First-principles data

Q: What does r2SCAN+rVV10 give for rhombohedral MgIn₂Se₂S₂ (space group R3̄m, No. 166)?
A: The magnetic moment per atom is 0.00 μ_B/atom.

Task: estimate the DFT-LDA result for hexagonal close-packed osmium.
Answer: density of states within about 0.2 eV of the Fermi energy 0.568 states/eV per atom and average electron speed at the Fermi level 8.089 10⁵ m/s

Task: estimate the DFT (r2SCAN) result for orthorhombic Si₂O₃F₂ (space group Fdd2, No. 43).
Answer: heat of formation -3.14 eV per atom

Q: What does r2SCAN+rVV10 give for rhombohedral Hf₂CBr₂ (space group R3̄m, No. 166)?
A: The ρ is 9.01 g cm⁻³, the cohesive energy Ec is 6.20 eV per atom and the DOS at EF is 0.19 per eV per atom.

Q: What does DFT (r2SCAN) give for hexagonal ThOBr₂ (space group P6₃/mmc, No. 194)?
A: The ρ is 6.42 g cm⁻³, the ΔE vs. competing phases is -31 meV/atom and the cohesive energy Ec is 5.71 eV per atom.

Task: estimate the DFT (r2SCAN) result for InB5O8(OH)2 (space group C2).
Answer: maximum electromechanical coupling coefficient k_t² 3.6 %, highest longitudinal piezoelectric charge constant 2.8 pC/N, maximum longitudinal piezoelectric stress coefficient 1.20 C/m2, largest transverse piezoelectric stress coefficient e31,f of a film clamped in plane 0.39 C/m2, maximum piezoelectric voltage constant g33 28.8 mV m/N and maximum piezoelectric energy-harvesting FOM (e31,f)²/(ε_0ε_r) 2.4 GPa

Task: estimate the LAK result for MnSO4 (space group Cmcm).
Answer: largest atomic spin magnetic moment 4.604 Bohr magnetons
As measured, it has an ordered moment of 4.8 μB (for Mn, 4.2 K, neutron powder diffraction).

Q: What does DFT (PBEsol) give for tetragonal LaAlGe (lanthanum aluminum germanide) (space group I4₁md, No. 109) (+2.4% (001) biaxial strain) (remark: doubtful)?
A: The basal-plane ρe-ph at 300 K is 46.02 μΩ·cm, the c-axis electron-phonon resistivity at 300 K is 74.63 μΩ·cm, the electron-phonon coupling strength λ is 0.119 and the electronic mean free path at T = 300 K is 15.37 nm.
Measurements on unstrained LaAlGe (body-centred tetragonal, LaPtSi type, I41md) find a resistivity of 68 μΩ cm (single crystal, 300 K).

Task: estimate the band alignment in G0W0 (on r2SCAN's bands) result for the orthorhombic LuSbO₄ (0 1 0) surface (space group Cmmm, No. 65).
Answer: surface G0W0 ionization potential 9.03 eV and electron affinity χ of the lowest-energy surface from G_0W_0 5.21 eV

Task: estimate the hybrid DFT (HSE06) result for rhombohedral ordered Mg₀.₅Hg₁.₅F₃ (space group R32, No. 155).
Answer: calculated lowest direct bandgap 4.32 eV and calculated band gap including spin-orbit coupling 4.01 eV

Task: estimate the DFT (r2SCAN) result for breithauptite (nickel antimonide) (ε_[0001] = +3%, uniaxial).
Answer: basal-plane ρλ 9.894 10⁻¹⁶ Ω m², c-axis resistivity–mean free path product 10.24 10⁻¹⁶ Ω m², E(ε) − E(0) 6.663 meV/atom and uniaxial stress (+ tensile, − compressive) 4.151 GPa

Task: estimate the DFT (PBE) result for cubic Pt (platinum) (space group Fm3̄m, No. 225) (-1.5% (001) biaxial strain).
Answer: calculated energy gap 0.00 eV
When unstrained Pt (Fm-3m) is measured, the band gap is 0 eV (a metal, no gap).

Task: estimate the hybrid DFT (HSE06) result for LiGe (space group I41/a).
Answer: calculated energy gap 0.00 eV

Task: estimate the DFT-LDA result for a free-standing 2D crystal of rhombohedral MoSeTe (space group R3m, No. 160) (1L).
Answer: energy of cleavage 0.26 J/m^2

Q: What does DFT (PBEsol) give for trigonal Li₃Mg₂Pd₃Ge₃ (space group P3m1, No. 156) (wavelength: 532, thickness: 10)?
A: The reflectance difference between polarizations at 532 nm is 8 points.

Q: What does PBEsol+D3(BJ) give for a neutral As vacancy (VAs) in monoclinic In₄AsSb₂P (space group Pm, No. 6) (32-atom supercell)?
A: The calculated E_gap (HOMO-LUMO) is 0.000 eV.

Q: What does DFT (PBEsol) give for B2 HfRu (space group Pm3̄m, No. 221) (remark: without LO-TO splitting)?
A: The highest Γ-point phonon frequency is 171 cm^-1.

Q: What does DFT (PBEsol) give for tetragonal PbTiO3 (space group P4mm) (+1.6% biaxial strain in the (001) plane)?
A: The average ε∞ is 7.474 and the directionally averaged long-wavelength refractive index is 2.734.
When unstrained PbTiO3 (P4mm) is measured, the electronic permittivity is 6.25. When unstrained PbTiO3 (tetragonal, P4mm) is measured, the refractive index is 2.75 (at 589 nm).

Q: What does DFT (r2SCAN) give for monoclinic Mn₅FeC₃ (space group Cm, No. 8)?
A: The average volume per atom is 10.2 Å³ per atom.

Task: estimate the DFT (r2SCAN) result for monoclinic KGeRuO₅ (space group C2/c, No. 15).
Answer: ρ 4.71 g cm⁻³ and cohesive energy Ec 4.68 eV per atom

Q: What does DFT (r2SCAN) give for Y5PdTe4 (space group R-3m)?
A: The magnetic moment per atom is 0.00 μ_B/atom.

Q: What does r2SCAN+rVV10 give for monoclinic AgHg₄O₄F (space group C2/c, No. 15)?
A: The ρ is 11.12 g cm⁻³, the ΔE vs. competing phases is 134 meV/atom, the cohesive energy Ec is 2.31 eV per atom and the DOS at EF is 0.16 per eV per atom.

Q: What does DFT (r2SCAN) give for tetragonal LaNi₂B₂C (lanthanum nickel borocarbide) (space group I4/mmm, No. 139)?
A: The heat of formation is -0.50 eV per atom.

Q: What does DFT (r2SCAN) give for hexagonal ZrNiBe (space group P6₃/mmc, No. 194)?
A: The ρ is 6.32 g cm⁻³, the cohesive energy Ec is 5.03 eV per atom and the DOS at EF is 0.766 per eV per atom.